Simulation summary

crystal  symmetry  system  functional  result  measured
NaBeP  P63/mmc  -  r2SCAN  theoretical density 2.04 g cm⁻³; energy relative to the most stable decomposition products -111 meV per atom; atomization energy per atom 3.34 eV atom⁻¹  -
Na2B3N3Se  P321  -  r²SCAN+rVV10  magnetic moment 0.0 μB per atom  -
AuCu3-type YSn3  Pm-3m  -  r2SCAN  atomic volume 26 Å³/atom  -
LiBCl4  I-4, tetragonal  -  time-dependent LDA  main peak position of the TDDFT energy-loss function 21.5 eV  -
Pt3NiGeSi3  Pm, monoclinic  -  PET-OMat-S (machine-learned potential)  lowest q = 0 optical phonon frequency ν_opt (minus sign if imaginary) 34.34 cm-1  -
Ba2ZnO2Br2  C2/m, monoclinic  -  r2SCAN  magnetic moment 0.0 μB per atom  -
Ti3Sb  Cmme, orthorhombic  -  r2SCAN  atomic volume 18 Å³/atom  Ti3Sb (Pm-3n): volume 17.76 Å³/atom (diffraction)
CsAuO2  Immm, orthorhombic  -  r2SCAN  calculated minimum direct energy gap 2.26 eV  -
Pd2Pb3  P6_3/mmc, hexagonal  -  r²SCAN, for the best-conducting or the mean polarisation  lowest plasmon energy ħω_p (highest-conductivity or averaged polarization) 12.36 eV  -
Tb2Ir2Zn  Immm, orthorhombic  -  r2SCAN  theoretical density 12.78 g cm⁻³; density of states at the Fermi level 0.463 per eV per atom  -
MgZn2Te3  P3m1, trigonal  -  PET-OMAD-S (machine-learned potential)  bulk modulus 43 GPa  -
Pd2AgCd  I4/mmm, tetragonal  -  r²SCAN with the coupling to phonons  r2SCAN Sommerfeld coefficient 2.36 mJ/(mol K²)  -
CaBeAsI  P-3m1, trigonal  -  G0W0 with spin-orbit coupling  calculated E_g 2.3 eV  -
ordered Mg0.6Cd0.2Hg0.2S0.2Se0.8  Pm, monoclinic  +1.2% biaxial strain in the (001) plane  PBEsol  hole effective mass (harmonic mean over directions) 0.250 m₀; strain-induced change in total energy 1.919 meV per atom; half-trace of the in-plane stress tensor (compression negative) 1.014 GPa  -
Na2TlAs  Fm-3m, cubic  -  r2SCAN  atomic volume 24 Å³/atom  -
DyPd2In  Fm-3m  -  a learned potential, quasi-harmonic to first order, on a structure that the potential relaxed and DFT didn't  direction-averaged linear CTE at 300 K (MLIP) 15.3 10⁻⁶/K; mean linear thermal expansion coefficient from 300 to 1000 K predicted by a machine-learning potential 15.5 10⁻⁶/K; Grüneisen parameter γ at 300 K (MLIP) 2.49; thermal pressure coefficient αK_T at 300 K (MLIP) 5.36 MPa/K; lattice thermal expansion coefficient (1/a)(da/dT) at 300 K with an ML potential 15.3 10⁻⁶/K; coefficient of thermal expansion in the b direction at 300 K calculated with a machine learning interatomic potential 15.3 10⁻⁶/K  -